1. Al1 Co2 Ga1 Rh4 [P4/mmm]: r²SCAN magnetic moment on the rhodium atom 0.51 μB, magnetic moment on the gallium atom -0.04 μB
2. Fe1 Pt3 [P6₃/mmc]: r²SCAN magnetic moment on the iron atom 3.56 μB, magnetic moment on the platinum atom 0.52 μB [lab value: Fe1 Pt3 (Pm-3m): ordered moment = 3.3 μB (for Fe, neutron diffraction)]
3. CsZnPuCl6 [P312]: r2SCAN+rVV10 magnetic moment on the plutonium atom 4.70 μB
4. Bi1 Sc5 [Cmmm]: r²SCAN magnetic moment on the bismuth atom -0.05 μB
5. Na1 O2 [Pbca]: r²SCAN magnetic moment on the oxygen atom 0.33 μB
6. Ba1 La1 Mn1 Se3 [Cmcm]: r2SCAN+rVV10 magnetic moment on the lanthanum atom -0.09 μB, magnetic moment on the manganese atom 3.90 μB
7. F7 K3 Mo1 [Cm]: r2SCAN+U magnetic moment on the molybdenum atom 1.17 μB
8. BaRu2O8 [C2/m]: r²SCAN magnetic moment on the ruthenium atom 0.39 μB